DFT results

formula	space group	case	theory	result	measured
NaFe4Sb12	P1	-	PBEsol+DMFT at 600 K with a fixed double counting, paramagnetic	DMFT gap in the paramagnetic phase 0.0 eV; mass renormalisation factor within DMFT 1.93; electronic specific heat coefficient γ per formula unit from dynamical mean-field theory 70.6 mJ/(mol K²); largest unscreened (instantaneous) local moment along one axis within DMFT 2.15 Bohr magnetons; largest screened local moment along one axis from paramagnetic DMFT 1.41 Bohr magnetons	NaFe4Sb12 (Im-3): band gap 0 eV (a metal, no gap), Sommerfeld coefficient 145 mJ/(mol K²) (below 14 K, from the heat capacity, on a polycrystal)
1T-CoSe$_2$	-	double counting: fixed, bands: r2scan, kelvin: 600	r2SCAN+DMFT at 600 K with a fixed double counting, paramagnetic	DMFT gap in the paramagnetic phase 0.0 eV; mass renormalisation factor within DMFT 1.12; electronic specific heat coefficient γ per formula unit from dynamical mean-field theory 4.1 mJ/(mol K²); largest screened local moment along one axis from paramagnetic DMFT 0.07 Bohr magnetons; largest unscreened (instantaneous) local moment along one axis within DMFT 1.32 Bohr magnetons	CoSe2 (Pa-3): band gap 0 eV (a metal, no gap); CoSe2 (pyrite, Pa-3): Sommerfeld coefficient 18 mJ/(mol K²) (single crystal)
monoclinic MnSi	P2$_1$/c	double counting: fixed, bands: pbesol, kelvin: 600	PBEsol+DMFT at 600 K with a fixed double counting, paramagnetic	DMFT gap in the paramagnetic phase 0.0 eV; mass renormalisation factor within DMFT 2.00; electronic specific heat coefficient γ per formula unit from dynamical mean-field theory 14.0 mJ/(mol K²); largest screened local moment along one axis from paramagnetic DMFT 0.90 Bohr magnetons; largest unscreened (instantaneous) local moment along one axis within DMFT 2.09 Bohr magnetons	MnSi (P213): band gap 0 eV (a metal, no gap), Sommerfeld coefficient 38 mJ/(mol K²) (early sample of moderate quality, heat capacity)
Co2B	I4/mcm	double counting: fixed, bands: pbesol, kelvin: 600	PBEsol+DMFT at 600 K with a fixed double counting, paramagnetic	DMFT gap in the paramagnetic phase 0.0 eV; mass renormalisation factor within DMFT 1.79; electronic specific heat coefficient γ per formula unit from dynamical mean-field theory 32.9 mJ/(mol K²); largest screened local moment along one axis from paramagnetic DMFT 0.46 Bohr magnetons; largest unscreened (instantaneous) local moment along one axis within DMFT 1.49 Bohr magnetons	Co2B (I4/mcm): band gap 0 eV (a metal, no gap), Sommerfeld coefficient 13.401 mJ/(mol K²)